The first ionization energy of magnesium (Mg) is 7.65 eV. The first ionization energy of the neon (Ne) atom is 21.56 eV.